Simulation summary

With r²SCAN+D4, we obtain for Cl<sub>8</sub>N<sub>3</sub>P<sub>3</sub> (space group P1) a net moment of 0.0 μB per atom.
Calculations on BaLu2O4 (space group Fd-3m) with r²SCAN+rVV10 yield a bulk modulus of 123 GPa.
With DFT-r2SCAN, we obtain for BLiO<sub>2</sub> (space group P4<sub>1</sub>2<sub>1</sub>2) a computed least direct gap of 8.89 eV. Measurements on BLiO2 (P21/c) find an optical gap of 7.56 eV (vacuum-UV transmission cutoff).
With DFT-r2SCAN, we obtain for KGaH4 (space group Cmcm) a density of 1.80 g/cm³, an energy above competing phases of 21 meV/atom and a cohesive energy of 2.41 eV/atom.
Calculations on Ag5Cd2O6 (space group P-31m) with DFT-r2SCAN yield a volume of 15 Å³ per atom.
With r²SCAN+U, we obtain for Fe<sub>5</sub>LiO<sub>8</sub> (space group Imma) a volume of 10 Å³ per atom. As measured, Fe5LiO8 (P4332) has a volume of 10.28 Å³/atom (diffraction).
Calculations on Li3CuCl4 (space group P-43m) with DFT-r2SCAN yield a net moment of 0.0 μB per atom.
Calculations on a sheet of Sb4S3Te3 (space group Cm) (2 layers) with PBE+D3(BJ) yield a cleavage energy of 0.5 J/m².
With DFT-r2SCAN, we obtain for BaF<sub>6</sub>Sn (space group R-3) a volume of 15 Å³ per atom.
Calculations on the LiPtSc<sub>2</sub>(1 1 0) surface (space group Fm-3m) (thickness t = 9.3 Å) with DFT-PBE yield a surface energy of 1.2 J/m².
With PBE0, we obtain for Ga<sub>2</sub>MgN<sub>2</sub> (space group R-3m) a computed least direct gap of 3.43 eV and a density of 5.48 g/cm³.
With DFT-r2SCAN, we obtain for samarium iron palladium oxide (Sm₄Fe₃PdO₁₂) (space group P2₁/c) (remark: 4f moments left out) a largest atomic moment of 3.79 μB and a lead of parallel spins over the best other order of -224 meV per magnetic atom.
With DFT (LDA), we obtain for ZrCu (space group P4/nmm) a computed band gap of 0.0 eV.
Calculations on Na<sub>2</sub>O<sub>2</sub>Sr (space group P-3m1) with DFT-HSE06 yield a computed band gap of 4.3 eV.
Calculations on ILa<sub>2</sub>Si (space group P6<sub>3</sub>/mmc) with DFT-r2SCAN yield a density of 5.34 g/cm³, an energy above competing phases of -42 meV/atom, a cohesive energy of 4.64 eV/atom and a states at Fermi level of 0.54 per eV per atom.
With PBEsol+DMFT at 600 K with U = 6.3 eV, we obtain for CrCs<sub>2</sub>Se<sub>2</sub> (space group Ibam) (u: 6.3, double counting: following, kelvin: 600) a magnetic ions' share of the states at the poorer edge of the gap by DMFT, taken as 0 if there is no gap or a wide band sets it of 0.0 %.
With DFT-r2SCAN, we obtain for AlB2-type B<sub>2</sub>Y ((0001) in-plane biaxial strain of -3.6%) a density of states within about 0.2 eV of the Fermi level of 0.317 states/eV per atom, a mean Fermi velocity of 6.483 10⁵ m/s, a Drude plasma energy (mean over directions) of 5.626 eV, a Drude plasma energy (in the basal plane) of 5.950 eV, a Drude plasma energy (along c) of 4.914 eV and a resistivity times mean free path, ρλ (mean over directions) of 10.54 10⁻¹⁶ Ω m².
With DFT-r2SCAN, we obtain for the Be<sub>2</sub>O<sub>4</sub>Ti(3-1-21) surface (space group R-3) a surface energy of 1.2 J/m².
Calculations on InNZr<sub>2</sub> MAX phase with DFT-r2SCAN yield a resistivity at 300 K of a square wire 8 nm wide in r2SCAN of 48.5 μΩ cm.
With DFT-r2SCAN, we obtain for B<sub>4</sub>Mg (space group Imma) a density of 2.64 g/cm³, an energy above competing phases of 359 meV/atom, a cohesive energy of 5.11 eV/atom and a states at Fermi level of 0.17 per eV per atom. Experimentally, B4Mg (Pnma) has a density of 2.495 g/cm³ (pycnometry).
Calculations on AgInS<sub>2</sub> (space group R-3m) with DFT-r2SCAN yield an electronic permittivity of 9.46, a lowest optical vibration of 61 cm⁻¹, a highest vibration at Γ, with the longitudinal shift of 279 cm⁻¹ and a frequency of Ag in step with its own copies of 67 cm⁻¹.
With r²SCAN+rVV10, we obtain for LiGaGeSe4 (space group I-4) a density of 4.55 g/cm³ and a cohesive energy of 3.51 eV/atom.
Calculations on H<sub>5</sub>LiPdSr<sub>2</sub> (space group P4/mmm) with DFT-HSE06 yield a net moment of 0.0 μB per atom.
With DFT-PBE, we obtain for magnesite (CMgO<sub>3</sub>) (space group R-3c) a static permittivity of 7. When CMgO3 (R-3c) is measured, the static permittivity is 8.1 (291 K, at 0.2 MHz).
Calculations on AcMn2Al2 (space group I4/mmm) with DFT-r2SCAN yield an energy of formation of -0.2 eV per atom.
With r²SCAN, from the optical spectrum, we obtain for B<sub>3</sub>CMg<sub>2</sub> (space group P-6m2) a plasma energy of the free electrons of 5.82 eV.
With HSE06@PBE, we obtain for rock-salt SrS (space group Fm-3m) (at 2 GPa) a computed band gap of 3.4 eV. Experiment gives SrS (Fm-3m) at ambient pressure a band gap of 4.1 eV.
With DFT-PBEsol, we obtain for AlB2-type B<sub>2</sub>Sc (space group P6/mmm) (remark: without LO-TO splitting) a top optical phonon of 762 cm⁻¹.
Calculations on a neutral cesium vacancy defect in CsO<sub>2</sub> (space group I4/mmm) ((001) biaxial strain ε = -2%, 24-atom cell, Cs-rich limit) with DFT-r2SCAN yield a defect formation energy of 4.0 eV.
Calculations on BaCoNO (space group P3<sub>1</sub>) with r²SCAN+rVV10 yield a computed least direct gap of 0.62 eV.
With DFT-r2SCAN, we obtain for B<sub>3</sub>Ir<sub>2</sub>Ru<sub>2</sub> (space group P6<sub>3</sub>/mmc) a volume of 11 Å³ per atom.
Calculations on a bromine-on-chlorine substitution (next to 2 Li and 4 Na) in Cl<sub>8</sub>Li<sub>2</sub>MnNa<sub>4</sub> (space group I4/mmm) (1 of 16 replaced) with WC yield a net spin moment of the cell of 10 μB and a largest spin moment on one atom of 4.369 μB.